Computed values

Experiment gives unstrained Bi2Sn2O7 (phase not stated) an optical gap of 2.75 eV (Tauc plot, hydrothermal powder, UV-vis diffuse reflectance). According to hybrid DFT (HSE06), pyrochlore Bi2Sn2O7 (space group Fd-3m) (+2% biaxial strain in the (110) plane, other dimensions held) has a calculated electronic band gap of 3.80 eV.
According to DFT (r2SCAN), the (103) surface of SrPd2As2 (space group I4/mmm) (ending in Pd over As) has a surface energy per unit area of 0.62 J m-2.
According to DFT (PBEsol), Al4As3Sb (space group P-4m2) has a polycrystalline transverse sound velocity of 3.051 km s⁻¹ and an elastic-constant Debye temperature T_D of 348.5 K.
At the r2SCAN+rVV10 with HSE06 band edges level, PtSeTe on WSeS (remark: this method failed a lab check: barrier for holes) shows a VBM of the bottom layer relative to the top layer of -0.987 eV.
At the HSE06 + spin-orbit coupling level, p-type transport in Sr2AuAs (space group Fm-3m, #225) shows a thermopower at 600 K for a doping level of 1e+18 cm⁻³ of 549 uV/K, a thermopower at 600 K for a doping level of 1e+19 cm⁻³ of 362 uV/K, a thermopower at 600 K for a doping level of 1e+20 cm⁻³ of 186 uV/K and a thermopower at 600 K for a doping level of 1e+21 cm⁻³ of 89 uV/K.
According to DFT (r2SCAN), Hf2Zr3Al (space group Pmc21) has a zz component of the Al electric-field-gradient tensor in its principal axis system of 1.86 ×10²¹ V/m², an Al-site field-gradient asymmetry parameter of 0.49, an absolute value of the nuclear quadrupole coupling constant of aluminum of 6.58 MHz and an Al NQR frequency ν_NQR (highest line) of 1.89 MHz.
According to constrained RPA (on r2SCAN's bands without spin), Ba3Mo2O7 (space group I4/mmm, #139) has an intra-atomic exchange parameter J_cRPA for the frontier d states of 0.28 eV, a ratio (cost of electron transfer between two ions)/(orbital broadening by hopping) of 0.81, a U/W (cRPA, frontier d bands) of 0.86 and a partially screened Coulomb interaction U of the frontier d bands (cRPA) of 2.9 eV.
According to DFT (r2SCAN), neutral Vac_Ti in NiAs-type TiAs (Ti-rich) has a defect formation energy without geometry optimisation of 2.44 eV and a change in net magnetisation of 0.0 μB.
According to r2SCAN+U, LiAc3Co2O9 (space group P-3m1, #164) has an avg. Bader charge (Li) of 0.90 e, an avg. Bader charge (Co) of 1.65 e, an avg. Bader charge (Ac) of 2.29 e and an avg. Bader charge (O) of -1.23 e.
At the DFT (r2SCAN) level, CaGaGe3 (space group P2_1/m, #11) shows a 400–700 nm absorption cross section per volume of a sphere in water in the small-particle limit of 9.4 μm²/μm³ and a 700–1350 nm absorption cross section per volume of a sphere in water in the small-particle limit of 4.8 μm²/μm³.
Measurements on SiSe2 (phase not stated) find a formation enthalpy of -177.6 kJ/mol, or -0.6136 eV/atom (single crystal, 298.15 K, fluorine combustion calorimetry). According to DFT (r2SCAN), SiSe2 (space group I-42d) has a formation enthalpy of -0.51 eV per atom.
Experimentally, SnO2 (P42/mnm) has a volume of 11.92 Å³/atom (diffraction). According to MACE-MPA-0 (machine-learned potential), SnO2 (space group Pbca, #61) has a volume of 11.3 A^3/atom.
At the r2SCAN + spin-orbit coupling level, MoNi3Rh3 (space group P63/m) shows a magnetocrystalline anisotropy energy per unit volume of -0.17 MJ/m³, a MCA energy of -0.031 meV per magnetic atom and a magnetic polarization J (spin only) of 0.34 T.
At the DFT-LDA level, CuC2N3 (space group Cmcm, #63) shows an electron effective mass m* of 0.31 m0.
According to DFT (r2SCAN), MgZn2Sb2 (space group P-3m1) has a mass per unit volume of 5.65 g cm⁻³, a formation energy ΔE_cp relative to the most competing phases of 20 meV per atom, a cohesive energy E_c of 2.14 eV per atom and a density of states at the Fermi energy of 0.11 per eV per atom.
At the hybrid DFT (HSE06) level, Mg2Zn3Se3TeS (space group Cm, #8) (remark: doubtful: it includes the strain energy of another functional's geometry) shows an excess enthalpy over a mechanical mixture of Cm Mg2Zn3Se3Te2 and Cm Mg2Zn3Se3S2 of 18.49 meV per atom.
According to DFT (r2SCAN), ScTi4C4O (space group I4/mmm, #139) has a formation enthalpy of -1.47 eV per atom.
At the r2SCAN+rVV10 level, Ba2Ag4GeSb3 (space group P-4m2) shows a calculated SOC-corrected band gap of 0.00 eV.
As measured, unstrained GeO2 (rutile, P42/mnm) has a band gap of 4.68 eV. According to WC, cristobalite-type GeO2 (space group P4_12_12, #92) (+2% uniaxial strain along [100], other dimensions held) has a calculated direct gap E_g,dir of 3.528 eV.
At the DFT (r2SCAN) level, LaIrO5 (space group P-1, #2) (remark: has imaginary modes) shows a softest phonon mode frequency (negative if unstable) of -14 cm^-1.
According to hybrid DFT (HSE06), SrZn3Si (space group I4mm, #107) has a lowest optical-branch frequency at the BZ center (negative for an imaginary mode) of 102.0 cm^-1.
At the DFT (PBEsol) level, PbMgS2 (space group I-42d, #122) shows a volume of 27.9 A^3/atom.
According to r2SCAN+rVV10, non-crystalline SiO2–Al2O3–B2O3 (91.3 mol% SiO2, 5.4 mol% Al2O3, 3.3 mol% B2O3) (remark: a learned potential made the glass) has a κ_min (Cahill-Pohl, 300 K) of 1.0 W/(m K), a Cahill–Pohl κ_min in the high-temperature limit of 1.2 W/(m K), a longitudinal speed of sound of 5.86 km s⁻¹ and a transverse sound velocity v_t of 3.50 km s⁻¹.
At the N12-SX level, MgCa2F6 (space group P-31m, #162) (+1.5% uniaxial strain along [0001]) shows a calculated direct gap E_g,dir of 9.304 eV.